DFT results

## Ba3CaFe2O9 (P-3m1)
BLYP results
largest atomic spin magnetic moment: 2.181 μ_B

## Ni4Sc3Si4 (Immm)
DFT-r2SCAN results
net magnetization: 0.04 μB per atom

## Sc2O2S (P63/mmc)
derived from r2SCAN and from AFQMC on cohesion (with the RPA's size correction) results
volumetric cohesive energy E_coh/V from auxiliary-field QMC: 0.489 eV/Å³

## half-Heusler MgLiAs, electrons
r2SCAN + SOC results
absolute Seebeck coefficient S(T = 300 K) at doping level N = 1e+18 cm⁻³: -442 uV/K
absolute Seebeck coefficient S(T = 300 K) at doping level N = 1e+19 cm⁻³: -249 uV/K
absolute Seebeck coefficient S(T = 300 K) at doping level N = 1e+20 cm⁻³: -89 uV/K
absolute Seebeck coefficient S(T = 300 K) at doping level N = 1e+21 cm⁻³: -22 uV/K

## NbTe5 (Cmcm), sheet, 2 layers
rVV10 results
cleaving energy: 0.38 J m-2

## InCd2AgSe4 (I-42m)
DFT-HSE06 results
formation enthalpy: -0.66 eV per atom

## AlPdZr (P63/mmc)
DFT-PBEsol results
atomic volume: 17.3 A^3/atom

## InRuLa5 (P4/mmm)
DFT-r2SCAN results
lightness (L*): 80
a* coordinate in CIELAB color space: 1
colour coordinate b*: 1
chroma C*: 2

## Si3C (P-4m2), electrons
r2SCAN + SOC results
remark: The undoped crystal's own electrons and holes change the coefficient by 10 μV/K or more up to 10²⁰ per cm³ at 300 K, up to 10²⁰ at 600 K and up to 10²¹ at 900 K, and the second set's often at heavier doping and lower temperature too. Those values, of which some even have their sign reversed, hang on the overlap, and on giving electrons and holes the same relaxation time. r2SCAN can close a real gap. HSE06 gives these bands no gap
maximum PF/τ at room temperature: 2.9 ×10¹⁰ W/(m K² s)
maximum PF/τ at 600 K: 9.4 ×10¹⁰ W/(m K² s)
maximum PF/τ at 900 K: 15 ×10¹⁰ W/(m K² s)

## Nb2Ni2Ir (P4/mbm)
DFT-r2SCAN results
lightness (L*): 79
a* coordinate in CIELAB color space: 1
colour coordinate b*: -3
chroma C*: 3

## Al2BaH8 (R-3m)
DFT-r2SCAN results
energy above the ground-state hull: 39 meV per atom
E_coh per atom: 2.80 eV per atom
mass per unit volume: 2.28 g/cm³

## MnTaP (Pnma)
DFT-r2SCAN results
wavenumber shift per unit pressure of the highest-lying mode: 3.0 cm-1/GPa
Grüneisen constant of the highest-frequency vibration: 1.46
minimum Grüneisen coefficient of vibrational modes with wavenumbers of at least 50 cm-1: 1.15
B0: 199 GPa

## wurtzite AlN (P63mc), +1% uniaxial strain along [0001], other dimensions held
DFT (LDA) results
energy relative to the unstrained structure: 1.213 meV per atom
uniaxial stress σ (positive in tension): 3.809 GPa

## Ga8Pd2Rh (C2/m)
DFT-r2SCAN results
stiffness coefficient c44: 33.1 GPa
stiffness coefficient c55: 30.4 GPa
stiffness coefficient c66: 28.3 GPa
stiffness coefficient c15: -18.9 GPa
stiffness coefficient c25: -1.6 GPa
stiffness coefficient c35: -14.0 GPa

## SnMgSc (P4/nmm)
DFT-r2SCAN results
main component Vzz of the EFG tensor at Sc: -0.05 ×10²¹ V/m²
asymmetry parameter of the electric field gradient at Sc: 0.00
magnitude of CQ(Sc): 0.281 MHz
highest-frequency Sc NQR line: 0.060 MHz
main component Vzz of the EFG tensor at Mg: -0.54 ×10²¹ V/m²
asymmetry parameter of the electric field gradient at Mg: 0.00

## Ga5InTe4S2 (Cm), sheet, 2 layers
rVV10 results
cleaving energy: 0.34 J m-2

## Zr2SeS3 (C2/m), N on Se's site, in the growth that favours it most
r2SCAN+rVV10 with HSE06 band edges results
defect formation energy with EF halfway between the VBM and CBM: 1.10 eV

## CuSO4·5H2O (P-1)
rev-vdW-DF2 results
a-axis length: 5.983 Å
unit-cell parameter b: 6.023 Å
lattice parameter c: 10.768 Å
angle between the b and c axes: 77.80 degrees
crystallographic angle β: 82.35 degrees
angle between the a and b axes: 73.21 degrees
experiment: a = 5.968, b = 6.096, c = 10.637 Å (single crystal, 100 K, single-crystal X-ray diffraction, on the paper's own axes)

## SrV(BO3)2 (P-1)
r2SCAN+U results
energy above the ground-state hull: 47 meV per atom
mass per unit volume: 3.83 g/cm³

## MoSc8B12O3 (P-3m1)
DFT-r2SCAN results
mass per unit volume: 4.35 g/cm³
E_coh per atom: 6.48 eV per atom
DOS at the Fermi level: 0.31 per eV per atom

## HgPb4Se5 (I4/mmm)
r2SCAN+rVV10 results
plasma frequency ωp: 0.73 eV
root-mean-square Fermi velocity: 3.94 ×10⁵ m/s
figure of merit ρ0λ: 396 ×10⁻¹⁶ Ω m²
minimum unscreened plasma frequency: 0.64 eV
Drude plasma energy (maximum over directions): 0.88 eV
electrical resistivity times electron mean free path (ρ·λ) for transport along the best axis: 326 ×10⁻¹⁶ Ω m²

## Ti2MnZnO6 (R3)
r2SCAN+U results
atomic volume: 10.5 A^3/atom

## SrPmAgTe3 (P21/m)
r2SCAN+rVV10 results
remark: 4f levels left out
energy above the ground-state hull: 0.0 meV per atom
mass per unit volume: 6.18 g/cm³
formation energy E_f calculated with spin–orbit coupling (SOC): -1.421 eV per atom

## V2FeO4 (I41/a)
r2SCAN+U results
net magnetization: 0.00 μB per atom
experiment: V2FeO4 (spinel, Fd-3m): saturation moment per atom = 0.151 μB